DFT results

At the r2SCAN+U level, γ-MnO(OH) (space group P21/c) (for T = 600 K) shows a κ_L along a of 8.5 W/(m K), a lattice thermal conductivity κ_l in the b direction of 4.4 W/(m K) and a lattice part of the thermal conductivity along c of 8.8 W/(m K).

According to r2SCAN+U, rhombohedral SrLa3Mn3CrO12 (space group R3) (for T = 600 K) has a κ_L along a of 1.5 W/(m K), a lattice thermal conductivity κ_l in the b direction of 1.5 W/(m K) and a lattice part of the thermal conductivity along c of 1.6 W/(m K).

At the DFT-r2SCAN level, orthorhombic SrZnOS (space group Cmc21) (for T = 300 K) shows a κ_L along a of 5.5 W/(m K), a lattice thermal conductivity κ_l in the b direction of 4.2 W/(m K) and a lattice part of the thermal conductivity along c of 6.1 W/(m K).

According to DFT-r2SCAN, monoclinic La(CN2)Br (space group P21/m) (for T = 600 K) has a κ_L along a of 2.3 W/(m K), a lattice thermal conductivity κ_l in the b direction of 1.9 W/(m K) and a lattice part of the thermal conductivity along c of 1.5 W/(m K).

At the DFT-r2SCAN level, spinel ZnCr2Se4 (for T = 300 K) shows a lattice heat conductivity of 13 W/(m K), an isotope-pure lattice thermal conductivity (LTC) of 13 W/(m K), a lattice contribution to the thermal conductivity with 100 nm grains of 5.7 W/(m K), a phononic thermal diffusivity of 6.9 mm²/s, a ρc_v of 1.85 MJ/(m³ K) and a heat-capacity-weighted mean anharmonic linewidth relative to frequency (%) of 0.68. Measurements on ZnCr2Se4 (Fd-3m) find a thermal conductivity of 3.1 W/(m K) (polycrystal, 295 K, comparison method at room temperature).

According to r2SCAN+rVV10, PdPS (space group Pbcn) (at 300 K) has a lattice heat conductivity of 22 W/(m K), an isotope-pure lattice thermal conductivity (LTC) of 23 W/(m K), a lattice contribution to the thermal conductivity with 100 nm grains of 9.4 W/(m K), a phononic thermal diffusivity of 12 mm²/s, a ρc_v of 1.95 MJ/(m³ K) and a heat-capacity-weighted mean anharmonic linewidth relative to frequency (%) of 0.56.

According to DFT-r2SCAN, orthorhombic Na2ZnCl4 (space group Pnma) (for T = 300 K) has a lattice heat conductivity of 1.0 W/(m K), an isotope-pure lattice thermal conductivity (LTC) of 1.0 W/(m K), a lattice contribution to the thermal conductivity with 100 nm grains of 0.86 W/(m K), a phononic thermal diffusivity of 0.64 mm²/s, a ρc_v of 1.57 MJ/(m³ K) and a heat-capacity-weighted mean anharmonic linewidth relative to frequency (%) of 5.9.

At the DFT-r2SCAN level, kesterite Cu2BeSnSe4 (for T = 600 K) shows a lattice heat conductivity of 2.8 W/(m K), an isotope-pure lattice thermal conductivity (LTC) of 2.8 W/(m K), a lattice contribution to the thermal conductivity with 100 nm grains of 1.7 W/(m K), a phononic thermal diffusivity of 1.5 mm²/s, a ρc_v of 1.88 MJ/(m³ K) and a heat-capacity-weighted mean anharmonic linewidth relative to frequency (%) of 5.2.

At the DFT-r2SCAN level, BaPtRuO6 (space group P312) (at 300 K) (remark: metallic, and in good metals electrons carry most of the heat; the lattice part leaves out scattering by electrons, so may be too high) shows a lattice heat conductivity of 4.9 W/(m K), an isotope-pure lattice thermal conductivity (LTC) of 5.0 W/(m K), a lattice contribution to the thermal conductivity with 100 nm grains of 3.9 W/(m K), a phononic thermal diffusivity of 2.3 mm²/s, a ρc_v of 2.13 MJ/(m³ K) and a heat-capacity-weighted mean anharmonic linewidth relative to frequency (%) of 1.6.

At the r2SCAN+rVV10 level, ZrTeSeS (space group P21/m) (at 600 K) shows a lattice heat conductivity of 2.0 W/(m K), an isotope-pure lattice thermal conductivity (LTC) of 2.0 W/(m K), a lattice contribution to the thermal conductivity with 100 nm grains of 1.6 W/(m K), a phononic thermal diffusivity of 1.2 mm²/s, a ρc_v of 1.66 MJ/(m³ K) and a heat-capacity-weighted mean anharmonic linewidth relative to frequency (%) of 4.7.

At the DFT-r2SCAN level, W2O3(PO4)2 (space group Pnma) (at 600 K) shows a lattice heat conductivity of 1.8 W/(m K), an isotope-pure lattice thermal conductivity (LTC) of 1.8 W/(m K), a lattice contribution to the thermal conductivity with 100 nm grains of 1.6 W/(m K), a phononic thermal diffusivity of 0.65 mm²/s, a ρc_v of 2.70 MJ/(m³ K) and a heat-capacity-weighted mean anharmonic linewidth relative to frequency (%) of 4.1.

At the DFT-r2SCAN level, monoclinic NaGaCr2O8 (space group C2/m) (for T = 300 K) shows a lattice heat conductivity of 2.5 W/(m K), an isotope-pure lattice thermal conductivity (LTC) of 2.5 W/(m K), a lattice contribution to the thermal conductivity with 100 nm grains of 2.1 W/(m K), a phononic thermal diffusivity of 1.1 mm²/s, a ρc_v of 2.29 MJ/(m³ K) and a heat-capacity-weighted mean anharmonic linewidth relative to frequency (%) of 4.0.

According to DFT-r2SCAN, monoclinic CuCd2GaS4 (space group Cm) (for T = 300 K) has a lattice heat conductivity of 2.4 W/(m K), an isotope-pure lattice thermal conductivity (LTC) of 2.5 W/(m K), a lattice contribution to the thermal conductivity with 100 nm grains of 1.5 W/(m K), a phononic thermal diffusivity of 1.4 mm²/s, a ρc_v of 1.74 MJ/(m³ K) and a heat-capacity-weighted mean anharmonic linewidth relative to frequency (%) of 4.3.

According to r2SCAN+rVV10, monoclinic ordered CdSnSb1.5As0.5 (space group C2) (for T = 300 K) has a κ_L along a of 4.4 W/(m K), a lattice thermal conductivity κ_l in the b direction of 4.5 W/(m K) and a lattice part of the thermal conductivity along c of 4.3 W/(m K).

At the r2SCAN+rVV10 level, orthorhombic CsDyCdSe3 (space group Cmcm) (for T = 300 K) shows a κ_L along a of 2.0 W/(m K), a lattice thermal conductivity κ_l in the b direction of 0.61 W/(m K) and a lattice part of the thermal conductivity along c of 1.4 W/(m K).

At the r2SCAN+rVV10 level, trigonal Mg2In2SeS4 (space group P-3m1) (for T = 600 K) shows a lattice heat conductivity of 3.0 W/(m K), an isotope-pure lattice thermal conductivity (LTC) of 3.0 W/(m K), a lattice contribution to the thermal conductivity with 100 nm grains of 2.3 W/(m K), a phononic thermal diffusivity of 1.7 mm²/s, a ρc_v of 1.77 MJ/(m³ K) and a heat-capacity-weighted mean anharmonic linewidth relative to frequency (%) of 5.3.

At the r2SCAN+rVV10 level, triclinic KSbSeS (space group P-1) (for T = 300 K) shows a lattice heat conductivity of 1.4 W/(m K), an isotope-pure lattice thermal conductivity (LTC) of 1.4 W/(m K), a lattice contribution to the thermal conductivity with 100 nm grains of 1.2 W/(m K), a phononic thermal diffusivity of 1.1 mm²/s, a ρc_v of 1.30 MJ/(m³ K) and a heat-capacity-weighted mean anharmonic linewidth relative to frequency (%) of 3.9.

According to DFT-r2SCAN, monoclinic AgHfSi2O7 (space group C2) (for T = 300 K) has a lattice heat conductivity of 2.2 W/(m K), an isotope-pure lattice thermal conductivity (LTC) of 2.2 W/(m K), a lattice contribution to the thermal conductivity with 100 nm grains of 1.9 W/(m K), a phononic thermal diffusivity of 0.96 mm²/s, a ρc_v of 2.34 MJ/(m³ K) and a heat-capacity-weighted mean anharmonic linewidth relative to frequency (%) of 4.5.

At the DFT-r2SCAN level, monoclinic ordered GeTe0.5S0.5 (space group P21/m) (for T = 300 K) shows a lattice heat conductivity of 1.1 W/(m K), an isotope-pure lattice thermal conductivity (LTC) of 1.1 W/(m K), a lattice contribution to the thermal conductivity with 100 nm grains of 1.1 W/(m K), a phononic thermal diffusivity of 0.72 mm²/s, a ρc_v of 1.58 MJ/(m³ K) and a heat-capacity-weighted mean anharmonic linewidth relative to frequency (%) of 6.2.

At the DFT-r2SCAN level, triclinic La2SiO4(CO3) (space group P-1) (for T = 300 K) shows a κ_L along a of 2.5 W/(m K), a lattice thermal conductivity κ_l in the b direction of 2.3 W/(m K) and a lattice part of the thermal conductivity along c of 2.1 W/(m K).

According to r2SCAN+rVV10, InAlSb2 (space group R3m) (at 600 K) has a κ_L along a of 7.5 W/(m K), a lattice thermal conductivity κ_l in the b direction of 7.5 W/(m K) and a lattice part of the thermal conductivity along c of 5.5 W/(m K).

According to DFT-r2SCAN, yttrium aluminum garnet (Y3Al5O12) (for T = 300 K) has a lattice heat conductivity of 9.6 W/(m K), an isotope-pure lattice thermal conductivity (LTC) of 9.7 W/(m K), a lattice contribution to the thermal conductivity with 100 nm grains of 4.6 W/(m K), a phononic thermal diffusivity of 3.6 mm²/s, a ρc_v of 2.67 MJ/(m³ K) and a heat-capacity-weighted mean anharmonic linewidth relative to frequency (%) of 1.2. In the lab, it shows a thermal conductivity of 10.7 W/(m K) (garnet, undoped).

According to r2SCAN+U, tetragonal CoGaTeO6 (space group P42nm) (for T = 300 K) has a lattice heat conductivity of 30 W/(m K), an isotope-pure lattice thermal conductivity (LTC) of 31 W/(m K), a lattice contribution to the thermal conductivity with 100 nm grains of 15 W/(m K), a phononic thermal diffusivity of 10 mm²/s, a ρc_v of 2.89 MJ/(m³ K) and a heat-capacity-weighted mean anharmonic linewidth relative to frequency (%) of 0.69.

According to DFT-r2SCAN, orthorhombic CaZnOS (space group Cmc21) (for T = 600 K) has a lattice heat conductivity of 3.3 W/(m K), an isotope-pure lattice thermal conductivity (LTC) of 3.3 W/(m K), a lattice contribution to the thermal conductivity with 100 nm grains of 2.4 W/(m K), a phononic thermal diffusivity of 1.5 mm²/s, a ρc_v of 2.27 MJ/(m³ K) and a heat-capacity-weighted mean anharmonic linewidth relative to frequency (%) of 3.6.